Computed values

* Ru3Sn7 [#229]: r²SCAN net magnetic moment 0.0 μB per atom
* Nb3Os2CuSn3 [#189]: r²SCAN net magnetic moment 0.0 μB per atom
* RaZnSbAs [P4/nmm]: r²SCAN net magnetic moment 0.0 μB per atom
* TaMo2S6 [#8]: r²SCAN net magnetic moment 0.0 μB per atom
* beta-ZrNCl: HSE06+D3 net magnetic moment 0.0 μB per atom
* AuZrTe5 [#63]: r2SCAN+rVV10 net magnetic moment 0.0 μB per atom
* Ca3AlP3 [#64]: r²SCAN net magnetic moment 0.0 μB per atom
* MgI2 [#225]: r2SCAN+rVV10 net magnetic moment 0.0 μB per atom
* Li3Be2I7 [#12]: r2SCAN+rVV10 net magnetic moment 0.0 μB per atom
* NaCoCrF6 [#7]: GGA-PBE net magnetic moment 0.0 μB per atom
* Sr3Co2O5Cl2 [#71]: GGA-PBE net magnetic moment 0.0 μB per atom
* CoS [#166]: r²SCAN net magnetic moment 0.0 μB per atom
* Hf2Sn3Ta2O12 [R3m]: r2SCAN+rVV10 net magnetic moment 0.0 μB per atom
* CeCu3Al6 [#38]: GGA-PBE net magnetic moment 0.1 μB per atom
* cubic Laves phase ScFe2: r²SCAN net magnetic moment 1.1 μB per atom [expt.: ScFe2 (P63/mmc): net moment 0.967 μB/atom (at 4.2 K, by magnetometry)]
* Co2(PO4)F [#2]: r2SCAN+U net magnetic moment 0.0 μB per atom
* C2H2NI [Cm]: r2SCAN+D4 net magnetic moment 0.0 μB per atom
* SrAgCl [#129]: vdW-DF3-opt2 net magnetic moment 0.0 μB per atom
* U3Co2Si7 [#65]: r²SCAN net magnetic moment 0.0 μB per atom
* AgBiW2O8 [#82]: HSE net magnetic moment 0.0 μB per atom
* CoTe2 [#166]: r2SCAN+rVV10 net magnetic moment 0.0 μB per atom
* Mg6TiAlB4 [P-6m2]: r²SCAN net magnetic moment 0.0 μB per atom
* NaIO2F2 [Cmcm]: r2SCAN+rVV10 net magnetic moment 0.0 μB per atom
* NaMn2SbS [I41md]: r2SCAN+rVV10 net magnetic moment 0.0 μB per atom